amorphous S-Ge-Sb (40 at.% Ge and 11 at.% Sb, balance S)
functional: HSE06
remark: a learned potential made the glass
theoretical gap without tail states: 2.008 eV

orthorhombic BaO [Amm2]
functional: an optimally tuned hybrid with spin-orbit coupling
theoretical band gap: 2.9 eV
lab value: BaO (NaCl structure, Fm-3m): band gap = 3.98 eV (2 K, direct, at X)

monoclinic InBi$_{4}$ [C2/m]
functional: r2SCAN+rVV10
shear modulus G: 6.0 GPa
E: 16.8 GPa
Poisson's ratio ν: 0.40
density ρ: 9.39 g/cm3

trigonal Mg$_{3}$RhCu$_{2}$ [P$\bar{3}$m1]
functional: r²SCAN
EFG tensor eigenvalue V$_{zz}$ for Rh: -2.07 ×10²¹ V/m²
asymmetry parameter η of the Rh EFG tensor: 0.00
EFG tensor eigenvalue V$_{zz}$ for Cu: 0.43 ×10²¹ V/m²
asymmetry parameter η of the Cu EFG tensor: 0.00
absolute value of eQV_zz/h at the copper nucleus: 2.30 MHz
highest nuclear quadrupole resonance frequency of copper: 1.15 MHz

pyrochlore La$_{2}$Zr$_{2}$O$_{7}$
functional: r²SCAN
electron effective mass: 1.07 m₀

tetragonal LiGeBO$_{4}$ [I$\bar{4}$]
functional: r²SCAN
B/G ratio: 1.55
longitudinal acoustic velocity: 7.05 km s⁻¹
speed of sound (transverse waves): 4.16 km s⁻¹
average speed of sound: 4.61 km s⁻¹
Debye temperature: 637 K
theoretical minimum κ$_{L}$: 1.8 W m-1 K-1

BaP [P-62m]
functional: r²SCAN
frequency of the lowest Γ-point optical mode (negative values denote imaginary frequencies): 73.14 cm^-1
κ$_{l}$,avg (300 K): 2.375 W m-1 K-1
κ$_{ph}$(300 K) perpendicular to the c axis: 2.368 W m-1 K-1
c-axis κ$_{lat}$ at 300 K: 2.390 W m-1 K-1
κ$_{l}$,avg (300 K, no isotope scattering): 2.381 W m-1 K-1

blödite-type Na$_{2}$Cd(SO$_{4}$)$_{2}$·4H$_{2}$O
functional: r²SCAN
average frequency weighted by the Na partial VDOS: 172 cm^-1
average frequency weighted by the Cd partial VDOS: 117 cm^-1
average frequency weighted by the H partial VDOS: 1702 cm^-1
average frequency weighted by the S partial VDOS: 672 cm^-1
average frequency weighted by the O partial VDOS: 463 cm^-1

monoclinic SrAl$_{2}$TiO$_{6}$ [C2/c], (010) slab, 11.0 Å thick film
functional: HSE06
surface ionisation energy: 7.5 eV

YSc2AlS6 [R3], at 300 K
functional: r²SCAN
median mean free path (MFP) of heat-conducting phonons: 49 nm
κ-weighted median phonon speed: 3.2 km s⁻¹
thermal-conductivity-weighted median phonon lifetime: 12 ps

LiCa4B3N6 [Im-3m]
functional: r²SCAN
energy spacing of the two uppermost valence bands: 0.00 eV

rhombohedral MgAl$_{2}$S$_{4}$ [R$\bar{3}$m]
functional: r2SCAN+rVV10
average second-order on-site IFC of Mg atoms: 102 N/m
average second-order on-site IFC of Al atoms: 199 N/m
average second-order on-site IFC of S atoms: 152 N/m

cubic NbO [Pm$\bar{3}$m], dilute Sn solute
functional: r²SCAN
remark: it replaces Nb; with a chemical potential of -0.38 eV for the replaced atom
heat of solution with respect to the pure elemental solute: 2.77 eV

hexagonal YbCuPb [P6$_{3}$/mmc]
functional: r²SCAN
imaginary part of the interband dielectric function at 0.5 eV: 83
imaginary part of the interband dielectric function at 0.75 eV: 33
imaginary part of the interband dielectric function at 1 eV: 15
imaginary part of the interband dielectric function at 1.25 eV: 9.7
imaginary part of the interband dielectric function at 1.5 eV: 19
imaginary part of the interband dielectric function at 2 eV: 18

trigonal SrPtTeO$_{6}$ [P312]
functional: r²SCAN
square root of the per-axis mean-square displacement (MSD) of Sr at 0 K: 0.040 Å
square root of the per-axis mean-square displacement (MSD) of Pt at 0 K: 0.027 Å
square root of the per-axis mean-square displacement (MSD) of Te at 0 K: 0.029 Å
square root of the per-axis mean-square displacement (MSD) of O at 0 K: 0.055 Å

orthorhombic Sc$_{2}$Cu$_{2}$Ga [Immm]
functional: r²SCAN
heat of formation: -0.4 eV/atom

hexagonal CaScPd$_{2}$As$_{2}$ [P6$_{3}$/mmc]
functional: r²SCAN
asymmetry parameter η of the As EFG tensor: 0.00
absolute value of eQV_zz/h at the arsenic nucleus: 18.6 MHz
highest nuclear quadrupole resonance frequency of arsenic: 9.29 MHz

BaRuV2O8 [No. 164]
functional: MACE-MPA-0 (machine-learned potential)
frequency of the lowest Γ-point optical mode (negative values denote imaginary frequencies): 12.39 cm^-1

monoclinic CsCuPTeSe$_{2}$ [P2$_{1}$/c], temperature: 300, doping: 20
functional: r2SCAN's bands with HSE06's correction to the gap (with spin-orbit coupling)
theoretical band gap with SOC (negative for band overlap): 1.95 eV

monoclinic TaW$_{2}$ [C2/m], (001) slab, 12.1 Å thick film
functional: N12
theoretical band gap: 0.0 eV

ZrTiMn3Si [P63mc], (10-11) surface
functional: r²SCAN
specific surface energy: 2.1 J m⁻²

β-Si$_{3}$N$_{4}$, nitrogen-site carbon neighboring silicon-site aluminum
functional: HSE06
binding energy of the complex (Fermi level at the valence band maximum, energy cost of separating the pair): 0.01 eV
binding energy of the complex (Fermi level in the middle of the gap, energy cost of separating the pair): -1.28 eV
binding energy of the complex (Fermi level at the conduction band minimum, energy cost of separating the pair): -1.37 eV
binding energy of the complex (neutral pair from neutral constituents, energy cost of separating the pair): 0.91 eV

orthorhombic MgGa$_{2}$GeO$_{6}$ [Imma]
functional: r²SCAN
volume per atom: 10 A^3/atom

tetragonal TaCu$_{2}$Al [P4mm]
functional: HSE03
D(E) averaged from about 0.2 eV below to about 0.2 eV above E$_{F}$: 0.341 states/eV per atom
mean magnitude of the group velocity on the Fermi surface: 6.574 10⁵ m/s

Sn2Si7C [R3m], -1.5% biaxial strain in the (0001) plane
functional: r²SCAN
strain perpendicular to the (0001) plane: 0.704 %

hexagonal WS$_{2}$ [P$\bar{6}$m2]
functional: DD-r2SCANH with spin-orbit coupling
theoretical band gap: 1.9 eV
lab value: WS2 (P-6m2): optical gap = 2.0 eV (film, 1 layer, photoluminescence)

cubic Cs$_{2}$CuScBr$_{6}$ [Fm$\bar{3}$m]
functional: r2SCAN+rVV10
DOS-weighted average of E − E$_{VBM}$ over occupied Br 4p states: -2.93 eV

monoclinic VTeSe$_{4}$ [C2/m]
functional: r2SCAN+rVV10
work function W of the 2D sheet: 5.54 eV
net magnetic moment of the monolayer: 1.09 μB per formula unit
geometric thickness of one layer (without vdW radii): 3.11 Å
bulk layer spacing d: 6.07 Å
minimum interlayer atom–atom distance: 3.65 Å

Ca2Ir [I4/mcm]
functional: r²SCAN
bulk modulus B$_{0}$: 56 GPa

tetragonal Mg$_{4}$SnSi [P4/mmm]
functional: r2SCAN shifted to the HSE06 gap
n$_{o}$(589 nm): 5.12
n$_{c}$(589 nm): 5.32

orthorhombic Mo$_{2}$AsP [Pmn2$_{1}$]
functional: r²SCAN
D(E) averaged from about 0.2 eV below to about 0.2 eV above E$_{F}$: 0.482 states/eV per atom

tetragonal Ba$_{2}$Au$_{6}$SiGe [P4mm], at 2 gigapascals
functional: PET-OMat-S (machine-learned potential)
volume per atom: 23 A^3/atom